Simulation summary

Compound & Space group & Case & Method & Remark & Result & experiment \\
\hline
Si/Si$_{0.75}$Ge$_{0.25}$(001) heterostructure with As replacing an interfacial Ge or Si atom & - & impurity sheet density 1.66×10¹⁴ cm⁻² & r²SCAN & the alloy is an ordered stand-in & relative energy (Si site in bulk-like Si$_{0.75}$Ge$_{0.25}$ vs. main interface site) 0.07 eV; relative energy (Ge site in bulk-like Si$_{0.75}$Ge$_{0.25}$ vs. main interface site) 0.01 eV; energy at the Ge site in the sixth atomic layer of Si$_{0.75}$Ge$_{0.25}$ relative to the main interface site 0.01 eV; energy on the Ge site in the third Si$_{0.75}$Ge$_{0.25}$ atomic layer relative to the main interface site 0.02 eV; energy change on moving the impurity from the main interface site to the Ge site in the second atomic layer of Si$_{0.75}$Ge$_{0.25}$ 0.02 eV; energy change on moving the impurity from the main interface site to the Si site in the first atomic layer of Si$_{0.75}$Ge$_{0.25}$ 0.05 eV & - \\
LaYRu & P-62m & - & r²SCAN & - & spectral reflectance R(λ) at 450 nm 61 %; spectral reflectance R(λ) at 550 nm 57 %; spectral reflectance R(λ) at 633 nm 61 %; spectral reflectance R(λ) at 650 nm 61 % & - \\
SrSnSi & C2/m & - & r²SCAN & - & D(E$_F$) 0.14 per eV per atom & - \\
FeVAsO$_6$ & P4$_2$nm & - & r²SCAN+U & - & average phonon frequency of the Fe atoms 251 cm^-1; average phonon frequency of the V atoms 308 cm^-1; average phonon frequency of the As atoms 294 cm^-1; average phonon frequency of the O atoms 485 cm^-1 & - \\
SrCaCuN & Cmcm & - & DFT-LDA & doubtful: it includes the strain energy of another functional's geometry & heat of formation -0.58 eV atom⁻¹ & - \\
KOsOBr$_4$ & - & Ba-for-K substitution in a sheet, substituted fraction x = 1/4 & optB86b-vdW & doubtful: the cells may be in different spin or electronic states, so their differences needn't come from the stated change & total spin magnetic moment of the cell 0.993 μ_B & - \\
Ga4Sb3As & I-42m & at 300 K & r²SCAN+rVV10 & - & κ$_{lat}$ (a axis) 23 W m⁻¹ K⁻¹; phonon thermal conductivity along b 23 W m⁻¹ K⁻¹; lattice part of the thermal conductivity along c 20 W m⁻¹ K⁻¹ & GaAs0.25Sb0.75 (alloy, F-43m): thermal conductivity = 0.058 W/(cm K) (ceramic, 300 K, total, hot pressed) \\
Mg3Ni9C2P & P-3m1 & - & r²SCAN & - & Ni-3d N(E$_F$) per eV per Ni atom 0.49; C-2p N(E$_F$) per eV per C atom 0.28; P-3p N(E$_F$) per eV per P atom 0.28 & - \\
Hf$_3$O$_3$N$_2$ & Cm & - & r²SCAN & - & hole mass along the b-axis 0.66 mₑ; hole effective mass at 26° from the c axis 6.2 mₑ; hole mass 26° off the bc-plane normal 21 mₑ & - \\
Ti$_5$Co$_4$Rh & P4/mmm & - & r²SCAN & - & volume scaling exponent of the magnetic moment 1.98; K 169 GPa & - \\
Ni$_{12}$GeSb$_3$ & P4/mmm & - & r²SCAN & - & interband contribution to ε$_2$ at 3 eV 9.1; interband contribution to ε$_2$ at 5 eV 8.6 & - \\
Mg$_2$Ag$_9$In & P4/mmm & - & r²SCAN & - & heat of formation -0.10 eV atom⁻¹ & - \\
MgGeP$_2$(001) (I-42d) grown on CuScO$_2$(11-20) (P6$_3$/mmc) & - & - & r²SCAN+rVV10 & - & shortest film–substrate distance 1.97 Å & - \\
YTiAl$_4$ & F-43m & - & MACE-MPA-0 (machine-learned potential) & - & bulk modulus K 104 GPa & - \\
Ba16O15(O2) & I4/mmm & - & r²SCAN & - & bulk modulus K 74 GPa & - \\
CoNi$_2$Ga$_3$(1 1 0) surface & P4/mmm & thickness t = 8.0 Å & GGA-PBEsol & - & average DOS within approximately ±0.2 eV of the Fermi level 0.581 states/eV per atom & - \\
CdZn$_2$Se$_3$ & P3m1 & - & PBEsol+D3 & - & theoretical max. energy gap near E$_F$ 0.664 eV; theoretical electronic gap between occupied and empty levels 0.664 eV & - \\
Mn2Al13 & P-1 & - & r²SCAN & - & stiffness coefficient c$_{11}$ 165 GPa; stiffness coefficient c$_{12}$ 57.9 GPa; stiffness coefficient c$_{13}$ 41.4 GPa; stiffness coefficient c$_{22}$ 171 GPa; stiffness coefficient c$_{23}$ 40.8 GPa; stiffness coefficient c$_{33}$ 164 GPa & - \\
Ba$_4$Ga$_2$Te$_2$S$_5$ & P4/mbm & absolute temperature 300 K & r²SCAN+rVV10 & - & phonon frequency below which 50% of the heat is carried for a grain size of 100 nm 44 cm^-1; phonon frequency below which 90% of the heat is carried for a grain size of 100 nm 93 cm^-1 & - \\
antifluorite potassium selenide & - & - & the study of doping limits (r²SCAN+rVV10, against HSE06's band edges) & - & n-type doping limit below the conduction band minimum -0.80 eV; E$_F$ − E$_V$ at the p-type doping limit 0.67 eV & - \\
Ti6N & P-31c & - & r²SCAN & - & shear modulus 59 GPa; E 154 GPa & - \\
LiGaSe2 & Ibam & - & PET-OMat-S+D3(BJ) (machine-learned potential) & - & polycrystalline shear modulus in the Voigt-Reuss-Hill approximation 13.38 GPa; Young's modulus (Voigt–Reuss–Hill average) 34.36 GPa; isotropic Poisson ratio (VRH) 0.284 & - \\
Ag3CuS2 & P1 & - & HSE & - & theoretical band gap 1.47 eV & Ag3CuS2 (room-temperature tetragonal, I41/amd): band gap = 1.05 eV (powder, 300 K, diffuse reflectance) \\
LaSc2Ag2In2 & R-3m & - & r²SCAN & - & free-carrier plasma energy without interband screening 1.86 eV; lowest bare plasma energy over all polarisations 1.76 eV; ħω of the lowest plasmon 11.60 eV; solar absorptance of an opaque sample 48 %; visible light transmittance of a 10 nm film 27 %; hyperbolic bandwidth 0.00 eV & - \\